(100) Hf3NiGe2 surface in Pnma, No. 62, 10.6 Å thick
functional: vdW-DF3-opt2
theoretical energy gap: 0.0 eV

NiPd4Pt3 in I4/mmm, No. 139
functional: HSE06
theoretical energy gap: 0.0 eV

MgFe2O3 in C2/m, No. 12, under 1.5 GPa
functional: N12
remark: not the ground state
theoretical energy gap: 0.0 eV

Ca3Mn2O7 in Cmcm
functional: r²SCAN+U
theoretical energy gap: 1.6 eV
experiment: Ca3Mn2O7 (Cmc21): band gap = 1.29 eV (polycrystal, 295 K, diffuse reflectance)

KTaW8Se6S12 in P63/mmc, No. 194
functional: HSE06
theoretical energy gap: 2.1 eV

YMoN3 in Ama2, -1.5% biaxial strain in the (010) plane
functional: MN15
theoretical energy gap: 3.7 eV

BaO3 in Aea2, No. 41, under 2.5 GPa
functional: HSE06
theoretical energy gap: 4.6 eV

Sn3AuN in Pm-3m, No. 221
functional: HSE06
theoretical energy gap: 0.0 eV

MoTe0.727Se1.273 in R3m, No. 160, random substitutional alloy
functional: HSE06
theoretical energy gap: 1.4 eV

Ba2LaNbO6 in C2/m, No. 12, uniaxially strained by +3% along [010]
functional: rSCAN
theoretical energy gap: 3.6 eV

NaCu2TaS4 in Ama2
functional: r2SCAN
theoretical energy gap: 2.2 eV

C5H12N8O8 in I-4, No. 82
functional: HSE06
theoretical energy gap: 5.1 eV

Cs2TlP in Imm2, No. 44
functional: HSE06
theoretical energy gap: 0.9 eV

LuTe2 in P-3m1, No. 164
functional: vdW-DF-cx
theoretical energy gap: 0.0 eV

cobalt(II) metaphosphate (CoP2O6) in C2/c, No. 15
functional: r²SCAN+U
theoretical energy gap: 3.8 eV

(110) Sc2ZrPd surface in P4/mmm, No. 123, 9.3 Å thick
functional: PBEsol
theoretical energy gap: 0.0 eV

Cu3MoO3F3 in R3, No. 146
functional: r2SCAN
theoretical energy gap: 0.8 eV

Li3NdSe3 in R-3
functional: HSE06
remark: 4f levels left out
theoretical energy gap: 3.2 eV

burnt lime (CaO)
functional: r2SCAN
theoretical energy gap: 4.2 eV
experiment: band gap = 6.9 eV (direct, from optical data)

La3Au3Bi2Sb2 in I213, No. 199
functional: HSE06
theoretical energy gap: 0.8 eV

Ga2AlBP4 in P-42m, No. 111
functional: GW (G₀W₀@r²SCAN)
theoretical energy gap: 1.8 eV

ordered La3IrSe1.5S0.5 in C2/m, No. 12
functional: r²SCAN+rVV10
theoretical energy gap: 0.0 eV

HfNb5C3N3 in P3m1, No. 156
functional: r²SCAN-L
theoretical energy gap: 0.0 eV

NaIrS2 in P-3m1
functional: HISS
theoretical energy gap: 2.9 eV

Zr4FePt in I422, No. 97
functional: r2SCAN
theoretical energy gap: 0.0 eV

KP2TeO8 in P-3
functional: HSE06
theoretical energy gap: 1.1 eV

In10SnS14 in Pm
functional: r²SCAN+rVV10
theoretical energy gap: 1.2 eV

PS2 in P42nm, No. 102
functional: TASK
theoretical energy gap: 0.8 eV

LaZrOSe2 in C2/m, No. 12
functional: r2SCAN
theoretical energy gap: 0.0 eV

GaBNP in C2/m, No. 12, 2D sheet, 3-layer
functional: r²SCAN+D3(BJ)-ATM
theoretical energy gap: 1.6 eV

CsRbPd2O4 in Amm2
functional: r2SCAN
theoretical energy gap: 0.0 eV

TlCdClF2 in P4mm, No. 99
functional: r²SCAN+rVV10
theoretical energy gap: 3.0 eV